First-principles data

Within r2SCAN+rVV10, a 2D sheet of ordered MoTe1.5S0.5 (Cm, No. 8) (N = 3 layers) is found to have an energy of cleavage of 0.38 J/m2.

Within hybrid DFT (HSE06), Br6TeTl2 (Fm-3m, No. 225) is found to have a computed energy band gap of 2.34 eV. Experimentally, Br6TeTl2 (P4/mnc) has an optical gap of 2.06 eV (optical).

Within DFT-PBEsol, CNbW (P4/nmm, No. 129) is found to have a density of states within about 0.2 eV of the Fermi energy of 0.495 states/eV per atom, a polycrystalline shear modulus in the Voigt-Reuss-Hill approximation of 158.0 GPa, a VRH Young's modulus of 402.2 GPa, a C11 of 473.9 GPa, a C12 of 197.6 GPa and a C13 of 193.3 GPa.

Within DFT-PBEsol, CSi3 (R3m, No. 160) is found to have a lowest zone-centre optic mode frequency (negative when imaginary) of 132.4 cm^-1.